First-principles data

[PBEsol+D3(BJ)-ATM] SrGeF₆ (space group No. 225): cell volume per atom = 18 Å3/atom
[r²SCAN+rVV10] Ba₂CeAg₂S₅ (space group No. 12): cell volume per atom = 25 Å3/atom
[DFT (r2SCAN)] Fe₇Ni (space group No. 229): cell volume per atom = 12 Å3/atom
[DFT (r2SCAN)] CaBi2O6 (space group P-31m): cell volume per atom = 15 Å3/atom
[r²SCAN+U] MnFeO₃ (space group No. 4): cell volume per atom = 11 Å3/atom
[DFT (r2SCAN)] Sr₂Rh₄GaSn₃ (space group No. 115): cell volume per atom = 21 Å3/atom
[DFT (PBEsol)] Hf₄GaO₈ (space group No. 216): cell volume per atom = 15 Å3/atom
[r²SCAN+D4] HgSb2 (space group P-3m1): cell volume per atom = 37 Å3/atom
[r²SCAN+rVV10] Ag₂HgSiTe₄ (space group No. 121): cell volume per atom = 31 Å3/atom
[DFT (LDA)] VS₂ (space group No. 194) (remark: doubtful): cell volume per atom = 15 Å3/atom
[r²SCAN+rVV10] K₂Te₃ (space group No. 62): cell volume per atom = 37 Å3/atom [measured: volume 37.70 Å³/atom (diffraction)]
[r²SCAN+rVV10] TlInSiF₆ (space group No. 156): cell volume per atom = 15 Å3/atom
[r²SCAN+U] FeMoO₄ (space group No. 5): cell volume per atom = 13 Å3/atom
[DFT (r2SCAN)] V₂Ru₃Pt (space group No. 141): cell volume per atom = 14 Å3/atom
[DFT (PBEsol)] hexagonal WC, uniaxial strain ε = +2.4% along [0001]: cell volume per atom = 10 Å3/atom [measured: unstrained WC (P-6m2): volume 10.32 Å³/atom (diffraction)]
[DFT (r2SCAN)] ThNi₂Si₂ (space group No. 139): cell volume per atom = 16 Å3/atom [measured: volume 15.87 Å³/atom (diffraction)]
[r²SCAN+U] Mg₄CoO₅ (space group No. 2): cell volume per atom = 9 Å3/atom
[r²SCAN0] rutile ZnF2 (space group P42/mnm): cell volume per atom = 11 Å3/atom [measured: volume 11.56 Å³/atom (293 K, diffraction)]
[r²SCAN+rVV10] Ca₂SbF (space group No. 64): cell volume per atom = 25 Å3/atom
[DFT (PBEsol)] LiYPdGe (space group F-43m): cell volume per atom = 17 Å3/atom
[HISS+SOC] yavapaiite-type BaGeP₂O₈ (space group No. 12): cell volume per atom = 13 Å3/atom [measured: volume 12.95 Å³/atom (293 K, diffraction)]
[PET-OMat-S (machine-learned potential)] ordered Hf₀.₅Ti₁.₅MoGe₂ (space group No. 38): cell volume per atom = 16 Å3/atom
[r²SCAN+rVV10] MgTe (space group No. 63): cell volume per atom = 37 Å3/atom [measured: MgTe (P63mc): volume 32.42 Å³/atom (diffraction)]
[hybrid DFT (HSE06)] AgAuInGaO4 (space group P21/m): cell volume per atom = 13 Å3/atom